Laboratory data

compound & method & formation enthalpy [kJ/mol] \\
\hline
CaCN2 (R-3m, at 298 K) & experiment & -351 \\
SnTe (Fm-3m, at 298 K, by mass spectrometry of the vapour) & experiment & -61 \\
CuBr (F-43m, powder, 298.15 K) & experiment & -106 \\
IrSb3 (Im-3, powder) & experiment & -182 \\